Simulation summary

formula; space group; system; theory; remark; result; lab value
NpI2Cl3; Imm2; -; r2SCAN+rVV10 shifted to the HSE06 gap; -; "a-axis refractive index at 589 nm 1.76; refractive index along the b axis at 589 nm 3.01; c-axis refractive index at 589 nm 2.53"; -
CoO; P4_2/mmc; -; PBEsol; without LO-TO splitting; highest-frequency Γ mode without LO–TO splitting 620 cm-1; CoO (rocksalt, paramagnetic, Fm-3m): highest zone-centre phonon = 335.7 cm⁻¹ (single crystal, 295 K, infrared reflectivity)
LaCoP; I4_1md; -; HSE06; -; lowest q = 0 optical phonon frequency ν_opt (minus sign if imaginary) 80.07 cm-1; -
Cu2HgTiTe4; P-42m; (001) slab; r2SCAN; -; specific surface energy 0.43 J/m2; -
CrPt2Ni2; C2/m; -; r2SCAN; not the ground state; lowest q = 0 optical phonon frequency ν_opt (minus sign if imaginary) 122.2 cm-1; -
SrCaSn; P-62m; -; r2SCAN shifted to the HSE06 gap; -; "long-wavelength refractive index 4.19; optical dielectric constant 17.6; real refractive index (589 nm) 3.49; Δn (long-wavelength limit) 1.084; birefringence at 589 nm 0.629; direct optical absorption onset E_onset at 1 μm⁻¹ 0.31 eV"; -
Ba2V3O9; P2_1; ε_biax = +0.5% in the (001) plane; r2SCAN; without LO-TO splitting; highest-frequency Γ mode without LO–TO splitting 948 cm-1; -
Ni4ZnAl5; P4/mmm; -; r2SCAN; -; "average Bader volume per Ni atom 18.1 Å3; average Bader volume per Zn atom 17.5 Å3; average Bader volume per Al atom 6.7 Å3"; -